Benchmark for A15-type V3Ge

### Band gap
| source | value | notes |
|---|---|---|
| optB86b-vdW | 0.00 eV | calculated |
| DFT (PBEsol) | 0.00 eV | calculated |
| DFT (PBE) | 0.00 eV | calculated |
| TM | 0.00 eV | calculated |
| PBE+SOC | 0.00 eV | calculated |
| HSE06+D3 | 0.00 eV | calculated |
| PBEsol+DMFT | 0.00 eV | calculated |
| revPBE+D3 | 0.00 eV | calculated |
| PBE0 | 0.00 eV | calculated |
| B3LYP | 0.00 eV | calculated |
| HSE06 hybrid DFT | 0.00 eV | calculated |
| TPSS | 0.00 eV | calculated |
| DFT-LDA | 0.00 eV | calculated |
| rSCAN | 0.00 eV | calculated |
| measured | 0 eV | A15, a metal, no gap |

### C11
| source | value | notes |
|---|---|---|
| DFT-LDA | 242 GPa | calculated |
| optB88-vdW | 236 GPa | calculated |
| vdW-DF2 | 218 GPa | calculated |
| r2SCAN+rVV10 | 302 GPa | calculated |
| DFT (PBE) | 246 GPa | calculated |
| r2SCAN+D4 | 299 GPa | calculated |
| PBE+D3 | 266 GPa | calculated |
| optB86b-vdW | 250 GPa | calculated |
| PET-OMAD-S (machine-learned potential) | 281.9 GPa | calculated |
| AM05 | 254 GPa | calculated |
| r2SCAN meta-GGA | 294 GPa | calculated |
| DFT (PBEsol) | 252 GPa | calculated |
| MS2 | 327 GPa | calculated |
| revPBE | 242 GPa | calculated |
| measured | 296.6 GPa | single crystal, 300 K, ultrasonic pulse technique |
| measured | 286.6 GPa | A15, single crystal, 77 K |
| measured | 291.4 GPa | A15, single crystal, 298 K |
| measured | 297 GPa | - |

### C12
| source | value | notes |
|---|---|---|
| DFT (PBE) | 154 GPa | calculated |
| AM05 | 177 GPa | calculated |
| r2SCAN+D3 | 146 GPa | calculated |
| PBE+D3 | 170 GPa | calculated |
| PET-OMAD-S (machine-learned potential) | 120.4 GPa | calculated |
| DFT-LDA | 202 GPa | calculated |
| revPBE | 144 GPa | calculated |
| BLYP | 145 GPa | calculated |
| r2SCAN meta-GGA | 149 GPa | calculated |
| revTPSS | 164 GPa | calculated |
| DFT (PBEsol) | 176 GPa | calculated |
| revPBE+D3 | 175 GPa | calculated |
| vdW-DF3-opt2 | 168 GPa | calculated |
| rVV10 | 147 GPa | calculated |
| measured | 104.2 GPa | single crystal, 300 K, ultrasonic pulse technique |
| measured | 108.2 GPa | A15, single crystal, 298 K |
| measured | 113.3 GPa | A15, single crystal, 77 K |

### Debye temperature
| source | value | notes |
|---|---|---|
| PET-OMAD-S (machine-learned potential) | 443.8 K | calculated |
| measured | 392 K | calorimetric |
| measured | 471 K | single crystal, 295 K, from elastic constants, ultrasonic pulse |
| measured | 430 K | calorimetric, T³ term of the low-temperature heat capacity |

### C44
| source | value | notes |
|---|---|---|
| vdW-DF2 | 32.6 GPa | calculated |
| RPBE | 48 GPa | calculated |
| DFT-LDA | 60.7 GPa | calculated |
| optB86b-vdW | 49.4 GPa | calculated |
| r2SCAN meta-GGA | 61.2 GPa | calculated |
| optB88-vdW | 42.1 GPa | calculated |
| r2SCAN+D4 | 62.7 GPa | calculated |
| SCAN | 57.1 GPa | calculated |
| vdW-DF-cx | 53.5 GPa | calculated |
| PET-OMAD-S (machine-learned potential) | 64.35 GPa | calculated |
| DFT (PBE) | 49.9 GPa | calculated |
| vdW-DF3-opt2 | 49.1 GPa | calculated |
| DFT (PBEsol) | 56.6 GPa | calculated |
| r2SCAN+D3 | 63.1 GPa | calculated |
| measured | 70.66 GPa | A15, single crystal, 77 K |

### Volume
| source | value | notes |
|---|---|---|
| PBE+D3 | 12.95 Å³/atom | calculated |
| DFT-LDA | 12.69 Å³/atom | calculated |
| HSEsol | 12.8 Å³/atom | calculated |
| DFT (PBEsol) | 13.02 Å³/atom | calculated |
| TM | 13.19 Å³/atom | calculated |
| PBE0 | 13.28 Å³/atom | calculated |
| DFT (PBE) | 13.52 Å³/atom | calculated |
| revPBE+D3 | 12.67 Å³/atom | calculated |
| PBEsol, at 300 K with vibrations, on the crystal relaxed again in that | 13.12 Å³/atom | calculated |
| HSE06 hybrid DFT | 13.13 Å³/atom | calculated |
| r2SCAN meta-GGA | 13.27 Å³/atom | calculated |
| HSE06+D3 | 12.63 Å³/atom | calculated |
| r2SCAN+D3 | 13.03 Å³/atom | calculated |
| BEEF-vdW | 13.53 Å³/atom | calculated |
| measured | 13.48 Å³/atom | diffraction |
| measured | 13.69 Å³/atom | diffraction |

### Bulk modulus
| source | value | notes |
|---|---|---|
| rev-vdW-DF2 | 192 GPa | calculated |
| SCAN | 200 GPa | calculated |
| rVV10 | 184 GPa | calculated |
| r2SCAN meta-GGA | 197 GPa | calculated |
| PET-OMat, Reuss's bound at 300 K, on a structure that the potential relaxed and DFT didn't | 157 GPa | calculated |
| BLYP | 166 GPa | calculated |
| DFT-LDA | 216 GPa | calculated |
| r2SCAN+D4 | 200 GPa | calculated |
| vdW-DF3-opt2 | 194 GPa | calculated |
| DFT (PBE) | 185 GPa | calculated |
| RPA, on the r2SCAN structure | 181 GPa | calculated |
| RPBE | 174 GPa | calculated |
| PET-OMAD-S (machine-learned potential) | 174.2 GPa | calculated |
| DFT (PBEsol) | 201.6 GPa | calculated |
| measured | 176.7 GPa | A15, 4 K, adiabatic |
| measured | 168 GPa | - |
| measured | 173 GPa | 4.2 K |
| measured | 170 GPa | 300 K |

### Formation energy
| source | value | notes |
|---|---|---|
| r2SCAN meta-GGA | -0.384 eV/atom | calculated |
| HSE06 hybrid DFT | -0.445 eV/atom | calculated |
| RPA, on the r2SCAN structure | -0.38 eV/atom | calculated |
| vdW-DF-cx | -0.379 eV/atom | calculated |
| HSE06+D3 | -0.503 eV/atom | calculated |
| GAM | -0.443 eV/atom | calculated |
| rev-vdW-DF2 | -0.341 eV/atom | calculated |
| PET-OMat (a learned potential that was trained on PBE), at its own relaxed structure and not DFT's | -0.331 eV/atom | calculated |
| SCAN | -0.418 eV/atom | calculated |
| revTPSS | -0.425 eV/atom | calculated |
| SevenNet-l3i5 (machine-learned potential) | -0.342 eV/atom | calculated |
| DFT (PBE) | -0.334 eV/atom | calculated |
| DFT (PBEsol) | -0.387 eV/atom | calculated |
| r2SCAN+D3(BJ) | -0.408 eV/atom | calculated |
| measured | -141.2 kJ/mol, or -0.3659 eV/atom | formation enthalpy, cubic, 298 K |

### Lattice constant a
| source | value | notes |
|---|---|---|
| B3LYP | 4.791 Å | calculated |
| PBE0 | 4.736 Å | calculated |
| optB88-vdW | 4.751 Å | calculated |
| HSE06 hybrid DFT | 4.748 Å | calculated |
| SCAN | 4.718 Å | calculated |
| DFT (PBEsol) | 4.705 Å | calculated |
| HSE06+D3 | 4.657 Å | calculated |
| BEEF-vdW | 4.766 Å | calculated |
| DFT-LDA | 4.665 Å | calculated |
| DFT (PBE) | 4.764 Å | calculated |
| r2SCAN meta-GGA | 4.736 Å | calculated |
| vdW-DF2 | 4.849 Å | calculated |
| r2SCAN+rVV10 | 4.724 Å | calculated |
| vdW-DF-cx | 4.71 Å | calculated |
| measured | 4.763 Å | A15 |
| measured | 4.769 Å | beta-W type (A15), X-ray diffraction |
| measured | 4.785 Å | diffraction |
| measured | 4.759 Å | β-W type |

### Entropy at 300 K
| source | value | notes |
|---|---|---|
| PET-OMAD-S (machine-learned potential) | 110.8 J/(K mol V3Ge) | calculated |
| DFT (PBEsol) | 109.8 J/(K mol V3Ge) | calculated |
| measured | 114.4 J/(mol K) | standard entropy, cubic, 298 K |